With HSE06, with r2SCAN's spin-orbit correction and a shift set by hand, we obtain for sphalerite-type cadmium selenide (wavelength: 630, thickness: 500, diameter: 5, bias: 0, gap: HSE06, bands: semilocal, shift: 0.39) (remark: with an input set by hand) a calculated photodiode Eg of 1.75 eV.
With r2SCAN, we obtain for hexagonal BaGaGe (P-6m2) an absorption cross section per particle volume (C_abs/V) for a small sphere immersed in water, 400 to 700 nm of 13 μm²/μm³ and an absorption cross section per particle volume (C_abs/V) for a small sphere immersed in water, 700 to 1350 nm of 9.0 μm²/μm³.
With Boltzmann equation in PET-MAD, on a structure that the potential relaxed and DFT didn't, we obtain for tetragonal GaIrTeO6 (P42nm) (temperature: 300) a direction-averaged lattice thermal conductivity at 300 K from the phonon BTE with a machine-learning interatomic potential of 16.22 W/m·K, a lattice thermal conductivity along the most conductive direction at 300 K from the Boltzmann transport equation with a machine-learned potential of 17.93 W/m·K, a smallest eigenvalue of κ_lat (ML potential, phonon BTE, T = 300 K) of 15.36 W/m·K, a max-to-min anisotropy ratio of the phonon thermal conductivity at 300 K from BTE calculations with a machine-learned force field of 1.17, a Tr(κL)/3 of the isotope-pure crystal at 300 K from the phonon Boltzmann equation with an ML interatomic potential of 16.38 W/m·K and a mean frequency-normalised phonon linewidth at 300 K from MLIP-based Boltzmann transport of 1.24 %.
Calculations on amorphous Ag12Te88 with r2SCAN with HSE06's shift (remark: a learned potential made the glass) yield an index of refraction (n) for 1550 nm light of 5.402.
Calculations on cubic MgZrAu2 (Fm-3m) with r2SCAN yield a Drude plasma frequency of 5.49 eV, an rms electron group velocity at EF of 7.04 ×10⁵ m/s and a ρ0 × λ of 12.1 ×10⁻¹⁶ Ω m².
With r2SCAN, we obtain for 19H-silicon carbide (P3m1) a mean longitudinal optical phonon energy of 121 meV.
Calculations on rhombohedral LaNi3 (R-3m) with r2SCAN yield a formation energy from the elements of -0.24 eV atom⁻¹.
With r2SCAN, we obtain for baddeleyite-type NbNO (+1.5% (010) biaxial strain) a calculated lowest direct band-gap energy E_dir of 2.280 eV. Experiment gives NbNO (P21/c) a band gap of 2.1 eV (film).
With r2SCAN+rVV10, we obtain for Li2PbSnCl8 (P-1) an electron density-of-states effective mass of 6.9 m₀, a 300 K effective density of conduction-band states NC of 4.6e+20 cm^-3, a gap to the next-higher conduction band of 1.03 eV, an effective mass of a hole (m*h) of 2.5 m₀, a hole DOS effective mass of 4.4 m₀ and a valence band effective density of states Nv at 300 K of 2.3e+20 cm^-3.
Calculations on tetragonal BaCu2As2 (I4/mmm) with r2SCAN yield a Drude plasma frequency of 4.23 eV, an rms electron group velocity at EF of 5.35 ×10⁵ m/s, a ρ0 × λ of 15.4 ×10⁻¹⁶ Ω m², a minimum plasma energy ħω_p of 3.24 eV, a largest principal value of ωp of 4.65 eV and a ρλ product along the best axis of 13.0 ×10⁻¹⁶ Ω m².
Calculations on RbPdH (Cmcm) with r2SCAN yield a hole effective mass along c of 0.56 m₀.
Calculations on tetragonal NaAg5Br8 (I-4) with r2SCAN+rVV10 yield a density of states at the Fermi level of 0.70 per eV per atom.
Calculations on rhombohedral La4S3 (R-3m) with r2SCAN+rVV10 yield a reflectance at 450 nm of 25 %, a reflectance at 550 nm of 33 %, a reflectance at 633 nm of 51 % and a reflectance at 650 nm of 55 %.
With r2SCAN+U, we obtain for triclinic Sr3CaNi2W2O12 (P1) a C24 of 1.5 GPa, a C25 of -0.4 GPa, a C26 of 6.0 GPa, a C34 of -1.7 GPa, a C35 of 1.0 GPa and a C36 of 5.5 GPa.
Calculations on 1L BiOBr supported on Sc(0001) with r2SCAN+rVV10 yield an ideal work of separation (unrelaxed) of 1.301 J m-2, an interfacial separation d_int of 2.239 Å, a contact work function of 3.864 eV and a vacuum level shift on adding the 2D layer of 0.291 eV.
Calculations on orthorhombic Si2H2S3 (Pmmn) with a learned potential, on a structure that the potential relaxed and DFT didn't yield an equilibrium volume V0 from ML force field relaxation only (no DFT relaxation) of 20.92 A^3/atom, a formation energy from a machine-learning potential on its own relaxed structure without DFT relaxation of -0.489 eV atom⁻¹ and a machine-learned force field energy above the hull of competing phases (MLFF-optimised geometry, not optimised by DFT) of 39 meV per atom.
Calculations on α-sodium molybdate with HSE06 (remark: with a line 94% as strong at 938 cm⁻¹) yield a HSE06 Raman shift of the most intense line of 312 cm^-1.
With r2SCAN+rVV10, we obtain for orthorhombic HfSi2(010)/hexagonal AlN(11-20) a shortest nearest-neighbour distance across the interface of 2.14 Å.
Calculations on monoclinic LaScGe2O7 (C2) with r2SCAN yield a C11 of 259 GPa, a C12 of 83.6 GPa, a C13 of 105 GPa, a C22 of 152 GPa, a C23 of 104 GPa and a C33 of 184 GPa.
With vdW-DF-cx, we obtain for orthorhombic CaBi2 (Cmcm) a lattice parameter a of 4.722 Å, a cell length b of 16.900 Å and a c-axis lattice parameter of 4.508 Å. When CaBi2 (Cmcm) is measured, a = 4.697, b = 17.069, c = 4.613 Å (diffraction, on the paper's own axes).
Calculations on wurtz-stannite Ag2CdSiS4 with r2SCAN yield a fixed-lattice el-ph contribution to dE_g/dT at 300 K of -0.35 meV/K, an explicit (electron-phonon) part of the zero-point shift of Eg of -97 meV and a constant-volume vibrational band-gap renormalisation at 300 K of -165 meV.
Calculations on tetragonal ZrZn2Al5 (I4/mmm) with r2SCAN yield a real part of the dielectric function at 633 nm of -11 and an Im(ε) at 633 nm of 28.
With AMSET without the carriers' screening of phonons (r2SCAN's bands fitted to HSE06's, with spin-orbit coupling), we obtain for rhombohedral Ba3CaCe3ThAs8 (R-3m) (temperature: 600, bands: hse06, carriers: holes, doping: 19) a μp at 600 K from AMSET of 8 cm² V⁻¹ s⁻¹, a hole drift mobility along the second-best axis at T = 600 K from AMSET of 8 cm² V⁻¹ s⁻¹, a relative contribution of polar optical phonons to hole scattering in the pure crystal at 600 K of 96 %, an intrinsic hole–polar-phonon scattering rate at 600 K of 175.2 per ps, a hole drift mobility μ computed using AMSET at a carrier density of 10¹⁹ cm⁻³ and 600 K of 7 cm² V⁻¹ s⁻¹ and an AMSET electrical conductivity at 600 K for a hole concentration of 10¹⁹ cm⁻³ of 12 S/cm.
Calculations on tetragonal Zr3Rh2Pd (P4/mmm) with r2SCAN yield a reflectance at 450 nm of 30 %, a reflectance at 550 nm of 44 %, a reflectance at 633 nm of 60 % and a reflectance at 650 nm of 61 %.
With PBEsol, we obtain for BaZnO2 (P3121) (-1% uniaxial strain along [1-100]) (remark: without LO-TO splitting) a highest optical phonon frequency at Γ of 621 cm^-1.
With r2SCAN, we obtain for L12 Hf3Al a perceptual lightness L* of 83, an a* coordinate in CIELAB color space of -3, a CIE b* of 5 and a colour coordinate C* (CIELAB) of 6.
With r2SCAN, we obtain for monoclinic Rh3Cu (C2/m) a spectral extent of optical hyperbolicity of 0.00 eV and an avg. Im ε_inter for λ from 800 to 2500 nm of 104.
With r2SCAN + SOC, we obtain for orthorhombic BaNi2P4 (remark: The undoped crystal's own electrons and holes change the coefficient by 10 μV/K or more up to 10²¹ per cm³ at 300 K, up to 10²¹ at 600 K and up to 10²¹ at 900 K, and the second set's often at heavier doping and lower temperature too. Those values hang on the overlap, and on giving electrons and holes the same relaxation time. r2SCAN can close a real gap. HSE06 gives these bands no gap) an undoped conductivity σ along lattice vector c divided by scattering time τ at 300 K of 210 ×10¹⁸ per Ω m s, an undoped conductivity σ along lattice vector c divided by scattering time τ at 600 K of 220 ×10¹⁸ per Ω m s and an undoped conductivity σ along lattice vector c divided by scattering time τ at 900 K of 230 ×10¹⁸ per Ω m s.
Calculations on triclinic La4Cu6MnS10 (P-1) with r2SCAN yield an antiferromagnetic transition temperature of 10 K, a magnetic transition temperature (MFA) of 14 K, a paramagnetic Curie temperature θp of -14 K, a magnon bandwidth W of 1.5 meV, a highest magnon speed of 1.2 km/s and a minimum spin-wave velocity of 0.61 km/s.
With r2SCAN+rVV10 shifted to the HSE06 gap, we obtain for tetragonal CsNaPo (P4/nmm) an ordinary index no at 589 nm (E ⊥ c) of 2.43 and an index of refraction along c at a wavelength of 589 nm of 2.42.
Calculations on O vacancy in K3MnCrO8 (R3m) (site 9b at 0.18 0.82 0.3) with r2SCAN with HSE06 band edges (remark: further charges may be stable) yield a no. of unpaired e⁻ (charge +2) of 0.00 and a no. of unpaired e⁻ (charge +1) of 1.
With r2SCAN, we obtain for SrCeTcN4 (P21/m) a net magnetic moment μ of 0.00 μB per atom.